First-principles data

gamma-InSe in R3m, no. 160, for T = 300 K / r2SCAN+rVV10 / lattice thermal conductivity along the a axis 12 W/(m·K) / lattice thermal conductivity along [010] 12 W/(m·K) / lattice thermal conductivity κl in the c direction 1.6 W/(m·K) [expt.: thermal conductivity 8.5 W/(m K) (in the basal plane, 295 K, beam-offset time-domain thermoreflectance), thermal conductivity 1.74 W/(m K) (γ, along c)]
Ba3Sc2F12 in P4/mbm, no. 127, for T = 300 K / r2SCAN meta-GGA / lattice thermal conductivity along the a axis 1.8 W/(m·K) / lattice thermal conductivity along [010] 1.8 W/(m·K) / lattice thermal conductivity κl in the c direction 2.0 W/(m·K)
SrMgP2O7 in P21/c, no. 14, for T = 300 K / r2SCAN meta-GGA / κph 2.2 W/(m·K) / monoisotopic lattice thermal conductivity 2.2 W/(m·K) / κph with boundary scattering for 100 nm grains 1.9 W/(m·K) / thermal diffusivity of the lattice 1.0 mm²/s / isochoric heat capacity per unit volume 2.13 MJ/(m³ K) / Cv-weighted anharmonic phonon linewidth as % of frequency 2.0
ErS2 in P21/c, no. 14, for T = 300 K / r2SCAN meta-GGA / κph 2.6 W/(m·K) / monoisotopic lattice thermal conductivity 2.6 W/(m·K) / κph with boundary scattering for 100 nm grains 1.9 W/(m·K) / thermal diffusivity of the lattice 1.4 mm²/s / isochoric heat capacity per unit volume 1.94 MJ/(m³ K) / Cv-weighted anharmonic phonon linewidth as % of frequency 2.1
HfTaMoO6 in P-31c, at 300 K / r2SCAN+U / lattice thermal conductivity along the a axis 13 W/(m·K) / lattice thermal conductivity along [010] 13 W/(m·K) / lattice thermal conductivity κl in the c direction 9.2 W/(m·K)
MgGaAlSe4 in I-4, no. 82, for T = 600 K / r2SCAN+rVV10 / lattice thermal conductivity along the a axis 3.2 W/(m·K) / lattice thermal conductivity along [010] 3.2 W/(m·K) / lattice thermal conductivity κl in the c direction 4.3 W/(m·K)
MnS2 in P-3m1, at 600 K / r2SCAN+rVV10 / lattice thermal conductivity along the a axis 25 W/(m·K) / lattice thermal conductivity along [010] 25 W/(m·K) / lattice thermal conductivity κl in the c direction 1.5 W/(m·K)
SrCa5Se6 in C2/m, at 600 K / r2SCAN+rVV10 / lattice thermal conductivity along the a axis 4.5 W/(m·K) / lattice thermal conductivity along [010] 4.3 W/(m·K) / lattice thermal conductivity κl in the c direction 4.6 W/(m·K)
HgGa4Sb4Te in R3m, no. 160, for T = 300 K / r2SCAN+rVV10 / lattice thermal conductivity along the a axis 4.2 W/(m·K) / lattice thermal conductivity along [010] 4.2 W/(m·K) / lattice thermal conductivity κl in the c direction 1.0 W/(m·K)
Li5NCl2 in R-3m, no. 166, for T = 300 K / r2SCAN meta-GGA / κph 2.4 W/(m·K) / monoisotopic lattice thermal conductivity 2.4 W/(m·K) / κph with boundary scattering for 100 nm grains 2.1 W/(m·K) / thermal diffusivity of the lattice 0.96 mm²/s / isochoric heat capacity per unit volume 2.50 MJ/(m³ K) / Cv-weighted anharmonic phonon linewidth as % of frequency 7.7
BaVO3Cl in Pnma, no. 62, for T = 300 K / r2SCAN meta-GGA / lattice thermal conductivity along the a axis 1.6 W/(m·K) / lattice thermal conductivity along [010] 4.5 W/(m·K) / lattice thermal conductivity κl in the c direction 1.1 W/(m·K)
ZnAlON in Pmc21, no. 26, for T = 600 K / r2SCAN meta-GGA / lattice thermal conductivity along the a axis 14 W/(m·K) / lattice thermal conductivity along [010] 9.2 W/(m·K) / lattice thermal conductivity κl in the c direction 11 W/(m·K)
NiInF6 in P-1, no. 2, for T = 300 K / r2SCAN+U / κph 5.3 W/(m·K) / monoisotopic lattice thermal conductivity 5.3 W/(m·K) / κph with boundary scattering for 100 nm grains 3.9 W/(m·K) / thermal diffusivity of the lattice 1.9 mm²/s / isochoric heat capacity per unit volume 2.78 MJ/(m³ K) / Cv-weighted anharmonic phonon linewidth as % of frequency 3.2
Sc4OsCl4 in C2/c, no. 15, for T = 600 K / r2SCAN meta-GGA / κph 1.5 W/(m·K) / monoisotopic lattice thermal conductivity 1.5 W/(m·K) / κph with boundary scattering for 100 nm grains 1.3 W/(m·K) / thermal diffusivity of the lattice 0.80 mm²/s / isochoric heat capacity per unit volume 1.85 MJ/(m³ K) / Cv-weighted anharmonic phonon linewidth as % of frequency 4.4
Cs2TcF6 in P-3m1, no. 164, for T = 300 K / r2SCAN meta-GGA / κph 1.0 W/(m·K) / monoisotopic lattice thermal conductivity 1.0 W/(m·K) / κph with boundary scattering for 100 nm grains 0.93 W/(m·K) / thermal diffusivity of the lattice 0.53 mm²/s / isochoric heat capacity per unit volume 1.92 MJ/(m³ K) / Cv-weighted anharmonic phonon linewidth as % of frequency 7.5
BaSb in P-6m2, no. 187, for T = 300 K / r2SCAN+rVV10 / lattice thermal conductivity along the a axis 2.2 W/(m·K) / lattice thermal conductivity along [010] 2.2 W/(m·K) / lattice thermal conductivity κl in the c direction 1.7 W/(m·K)
BiCu3S4 in I-42m, no. 121, for T = 300 K / r2SCAN meta-GGA (remark: metallic, and in good metals electrons carry most of the heat; the lattice part leaves out scattering by electrons, so may be too high) / lattice thermal conductivity along the a axis 3.1 W/(m·K) / lattice thermal conductivity along [010] 3.1 W/(m·K) / lattice thermal conductivity κl in the c direction 2.0 W/(m·K)
KPtIO6 in P312, no. 149, for T = 300 K / r2SCAN meta-GGA / lattice thermal conductivity along the a axis 12 W/(m·K) / lattice thermal conductivity along [010] 12 W/(m·K) / lattice thermal conductivity κl in the c direction 1.1 W/(m·K)
LiBeN in P21/c, at 600 K / r2SCAN meta-GGA / κph 8.3 W/(m·K) / monoisotopic lattice thermal conductivity 8.3 W/(m·K) / κph with boundary scattering for 100 nm grains 7.2 W/(m·K) / thermal diffusivity of the lattice 2.0 mm²/s / isochoric heat capacity per unit volume 4.21 MJ/(m³ K) / Cv-weighted anharmonic phonon linewidth as % of frequency 2.5
Ca2TaWN5 in Cmc21, no. 36, for T = 600 K / r2SCAN meta-GGA / lattice thermal conductivity along the a axis 4.0 W/(m·K) / lattice thermal conductivity along [010] 1.2 W/(m·K) / lattice thermal conductivity κl in the c direction 1.4 W/(m·K)
MgB12C2 in C2/c, no. 15, for T = 300 K / r2SCAN meta-GGA / lattice thermal conductivity along the a axis 45 W/(m·K) / lattice thermal conductivity along [010] 35 W/(m·K) / lattice thermal conductivity κl in the c direction 44 W/(m·K)
Zn3(AsO4)2 in P21/c, no. 14, for T = 300 K / r2SCAN meta-GGA / lattice thermal conductivity along the a axis 1.5 W/(m·K) / lattice thermal conductivity along [010] 1.0 W/(m·K) / lattice thermal conductivity κl in the c direction 1.3 W/(m·K)
NiRhTaO6 in P42nm, no. 102, for T = 300 K / r2SCAN+U / lattice thermal conductivity along the a axis 5.8 W/(m·K) / lattice thermal conductivity along [010] 5.8 W/(m·K) / lattice thermal conductivity κl in the c direction 6.7 W/(m·K)
AgBi2O4 in P4/ncc, no. 130, for T = 600 K / r2SCAN meta-GGA / lattice thermal conductivity along the a axis 1.8 W/(m·K) / lattice thermal conductivity along [010] 1.8 W/(m·K) / lattice thermal conductivity κl in the c direction 2.4 W/(m·K)